DFT results

LaIn3 [Pm-3m], +4.5% uniaxial strain along [110] by DFT (PBEsol) -> phonon-limited resistivity at 300 K 17 μΩ cm; vs measured: unstrained LaIn3 (AuCu3 type, Pm-3m): resistivity 15.7 μΩ cm (single crystal, 300 K, four-probe dc)
Cr₂Si₂Te₅S, two-dimensional structure by HSE06 hybrid DFT -> calculated band gap 1.1 eV
PbTh₂Sb [R3̄m] by DFT (PBEsol) -> logarithmic mean energy of the phonons that couple 9.9 meV, product of λ and the phonons' mean square energy 35 meV²
PbPu₃ [Pm3̄m] by r2SCAN meta-GGA -> net magnetic moment 4.5 μB/atom
Mg₂LiGe [Fm3̄m] by r2SCAN meta-GGA -> width of the hyperbolic range of photon energy 0.00 eV, chroma C* 14, lightness L* 78, redness a* 13, yellowness b* -5, least plasma energy over polarisations 6.65 eV
K₂Si₄O₉ [C2], (001) surface by r²SCAN+rVV10 -> surface ionization energy 5.2 eV
RbSbF₆ [R3̄] by GW (G₀W₀@r²SCAN) -> calculated band gap 10.5 eV
FeLa₂LiO₆ [R3̄] by r²SCAN+U -> mean electron effective mass 2.51 m_e
AlNiTh [P6̄2m] by DFT (PBEsol) -> net magnetic moment 0.0 μB/atom
Co₄BaS₄ [I4/m], double counting: fixed, kelvin: 600 by PBEsol+DMFT at 600 K with a fixed double counting, paramagnetic -> paramagnet's gap by DMFT 0.0 eV, mass enhancement by DMFT 1.8, electronic heat capacity coefficient γ by DMFT, per formula unit 49.5 mJ/(mol K²), paramagnet's largest lasting local moment along one axis by DMFT 0.5 μB, largest instantaneous local moment along one axis by DMFT 1.57 μB
SnAg₃ [I4/mmm] by r2SCAN meta-GGA -> density 9.73 g/cm³, cohesive energy 2.93 eV/atom, states at Fermi level 0.30 per eV per atom; vs measured: SnAg3 (Pmmn): density 9.83 g/cm³ (aged filings)
Ti₂BiNaO₆ [Amm2] by r2SCAN meta-GGA -> formation energy -2.7 eV/atom
MAX-phase AlTi₂N by r2SCAN meta-GGA -> net magnetic moment 0.0 μB/atom
Pt₂RbSe₃ [R3̄m] by HSE06 hybrid DFT -> calculated least direct gap 1.68 eV
CoLuSi₃ [Cmmm] by r2SCAN meta-GGA -> highest vibration at Γ, without the longitudinal shift 463 cm⁻¹, lowest optical vibration 79 cm⁻¹, frequency of Lu in step with its own copies 106 cm⁻¹
bcc Nb, -3% uniaxial strain along [110] by GFN1-xTB (tight binding) -> volume 19 Å³/atom; vs measured: unstrained Nb (Im-3m): volume 18.07 Å³/atom (diffraction)
α-cristobalite SiO₂ [P4₁2₁2], (001) surface, 8.8 Å film by WC -> calculated smallest direct gap 3.764 eV; vs measured: bulk SiO2 (P42/mnm): optical gap 8.75 eV (single crystal, 290 K, optical absorption threshold)
rock salt MnO [Fm3̄m] by r²SCAN+rVV10 -> density 5.53 g/cm³, energy above competing phases 16 meV/atom, cohesive energy 5.07 eV/atom; vs measured: density 5.4 g/cm³ (298 K), cohesive energy 219 kcal/mol (six-coordinate structure)
Cr₅CsSe₈ [C2/m] by r2SCAN meta-GGA -> density 5.42 g/cm³, energy above competing phases -24 meV/atom, cohesive energy 3.71 eV/atom
Nb₃HgS₆ [P6̄m2] by r2SCAN meta-GGA -> volume 21 Å³/atom
ordered Mg₀.₅Cd₀.₅Te [P3m1], +1.5% biaxial strain in the (0001) plane, other dimensions held by DFT (PBEsol) (remark: doubtful) -> static dielectric constant 10
ScCuCs₂Br₆ [Fm3̄m] by HSE06 hybrid DFT -> calculated band gap 3.5 eV
MnWP₂Br₂ [P6̄m2] by DFT (PBE) (remark: doubtful: it includes the strain energy of another functional's geometry) -> formation energy -0.4 eV/atom
GaZn₂SbO₆ [R3] by HSE06 hybrid DFT -> calculated band gap 3.8 eV
YN [P6₃/mmc] by DFT (PBE) -> density 4.95 g/cm³, energy above competing phases 88 meV/atom, cohesive energy 6.35 eV/atom; vs measured: YN (Fm-3m): density 5.887 g/cm³ (X-ray), cohesive energy 1197 kJ/mol, or 6.203 eV per atom (heats of formation)
wurtzite AlN by r2SCAN meta-GGA -> hole mass (harmonic mean over directions) 0.660 m_e
monoclinic double perovskite TaLuSr₂O₆ by r2SCAN meta-GGA -> density 7.56 g/cm³, energy above competing phases -59 meV/atom, cohesive energy 6.77 eV/atom
Y3ZrH12 [P-6m2] by a learned potential, harmonic, on a structure that the potential relaxed and DFT didn't -> lowest optical phonon at Γ (negative if imaginary) by a learned potential 67 cm⁻¹, highest phonon at Γ without the LO shift by a learned potential 1503 cm⁻¹, lowest phonon among the waves that double the cell (negative if imaginary) by a learned potential -140 cm⁻¹, most imaginary phonon (negative, or 0 if there is none) by a learned potential -278 cm⁻¹, top of the phonon spectrum by a learned potential 1586 cm⁻¹
YCo2Si2 [I4/mmm], compare: elements by RPBE -> volume in RPBE 14.99 Å³ per atom, formation energy in RPBE -0.788 eV per atom
Ti₂N₂ClBr [R3m], two-dimensional structure, 3 layers by PET-OMat-S+D3(BJ) (machine-learned potential) -> cleavage energy 0.4 J/m2
LuLiO₂ [Pmmn], no spin by r2SCAN meta-GGA -> density 7.59 g/cm³, cohesive energy 6.04 eV/atom
Zn₄SbBr₅ [Pmm2] by r²SCAN+rVV10 -> calculated Kane energy of the transition across the least direct gap 0.24 eV